Computed values

Within PBEsol, Zr4InGe (space group P4/mcc, #124) is found to have a density of states within about 0.4 eV of the Fermi level of 0.862 states/eV per atom.

Within r2SCAN, Ca2Ag7 (space group Cmcm, #63) is found to have a colour CIELAB (L*) of 92, a colour CIELAB (a*) of -2, a colour CIELAB (b*) of 9 and a colour CIELAB (C*) of 9.

The (132) face of ZnIn2As2Te (space group Imm2, #44) was studied in r2SCAN, where its surface energy equals 0.50 J/m2.

Mg3BeH4F4 (space group C2, #5) was studied in PBEsol, where its computed band gap equals 5.29 eV.

Within r2SCAN+D3(BJ), Sn3SSe3Te2 (space group P3m1, #156) (P3m1-ordered, unlike-pair fraction 25%) is found to have a volume of 27.7 Å³/atom.

Interstitial Ti in diamond cubic Si (space group Fd-3m) (in the growth that favours it most) was studied in r2SCAN with HSE06 band edges (remark: further charges may be stable), where its formation energy with Fermi level in mid gap equals 2.75 eV.

C5H11NO2 (space group Pnma, #62) was studied in HSE06, where its computed band gap equals 6.68 eV.

Within HSE06, BaPt2Au4 (space group I4/mmm) is found to have a lowest optical phonon at the zone centre (negative if imaginary) of 44.73 cm⁻¹.

Within r2SCAN, RbTi2O4 (space group P-1, #2) is found to have a density of 4.16 g/cm³, an energy above competing phases of 20 meV/atom and a cohesive energy of 6.06 eV/atom.

Ag6TaNbS8 (space group P-4m2) (at 300 K) was studied in r2SCAN+rVV10, where its frequency below which heat is carried in 100 nm grains (50%) equals 24 cm-1 and its frequency below which heat is carried in 100 nm grains (90%) equals 49 cm-1.

Within r2SCAN, Y3TaO7 (space group P-1) is found to have a gap slope with pressure of -4.6 meV/GPa, a computed gap slope with log volume of 0.75 eV, a computed least direct gap slope with log volume of 0.51 eV and a hydrostatic bulk modulus of 163 GPa.

Within r2SCAN+rVV10, glassy Ta0.51Al0.49O2.01 (remark: a learned potential made the glass; this method failed its lab check; its conductivities tend to be low) is found to have a Allen-Feldman thermal conductivity at 300 K of 0.741 W/(m K) and a thermal diffusivity at 300 K of 0.333 mm²/s.

Within r2SCAN, WPd6Cu5 (space group Cmmm, #65) is found to have a mean interband ε2 from 800 to 2500 nm of 48.

Within HSE06+SOC, holes in Ag2CdGeTe2Se2 (space group C2) is found to have a Seebeck coefficient at 900 K (doping 1e+18 per cm³) of 254 μV/K, a Seebeck coefficient at 900 K (doping 1e+19 per cm³) of 453 μV/K, a Seebeck coefficient at 900 K (doping 1e+20 per cm³) of 274 μV/K and a Seebeck coefficient at 900 K (doping 1e+21 per cm³) of 127 μV/K.

Within PBEsol, Sr2SeH2 (space group I4/mmm, #139) is found to have a static dielectric constant of 12.6.

Within r2SCAN+SOC, In2Ga3As3S3 (space group Pmm2, #25) is found to have a undoped conductivity over relaxation time (900 K) of 0.0026 ×10¹⁸ per Ω m s.

NiPd2Ag (space group P4/mmm, #123) was studied in r2SCAN, where its interband ε2 (3 eV) equals 9.7 and its interband ε2 (5 eV) equals 4.6.

Within HSE06, Mo substituting for Nb (site 3 of 3) in Nb5V (space group C2/m) (1 in 20) is found to have a density of states within about 0.4 eV of the Fermi level of 1.060 states/eV per atom.

Within HSE06, CoSi (space group Pnma, #62) (-0.5% strain applied along the [010] axis) is found to have a lowest optical phonon at the zone centre (negative if imaginary) of 140.8 cm⁻¹.

Within r2SCAN, Ca2PdZn4Ge3 (space group P-4m2, #115) is found to have a field gradient Vzz (Ca) of -1.11 ×10²¹ V/m², a field gradient's asymmetry (Ca) of 0.59, a quadrupole coupling size (Ca) of 1.09 MHz and a highest NQR line (Ca) of 0.226 MHz.

In experiments on unstrained PtS2 (P-3m1), the volume is 18.26 Å³/atom (diffraction). Within PET-OMAD-S+D3(BJ) (machine-learned potential), PtS2 (space group P6_3mc, #186) ((0001) in-plane biaxial strain of -0.8%) (remark: doubtful: it relaxed to a cell whose proportions differ from the given one's by over 8%) is found to have a volume of 17.1 Å³/atom.

The Yb_i× defect in half-Heusler YbPdBi (24-atom supercell) was studied in MS-PBEl (remark: doubtful), where its density of states within about 0.4 eV of the Fermi level equals 0.548 states/eV per atom.

As measured, VF3 (hexagonal, R-3c) has a density of 3.363 g/cm³. Within r2SCAN+U, VF3 (space group P2_1/c, #14) is found to have an energy above hull of 41 meV/atom and a density of 3.60 g/cm³.

FrEuCl3 (space group I4/mcm, #140) was studied in r2SCAN+rVV10, where its electron mass (in the ab plane) equals 0.37 m_e and its electron mass (along c) equals 0.38 m_e.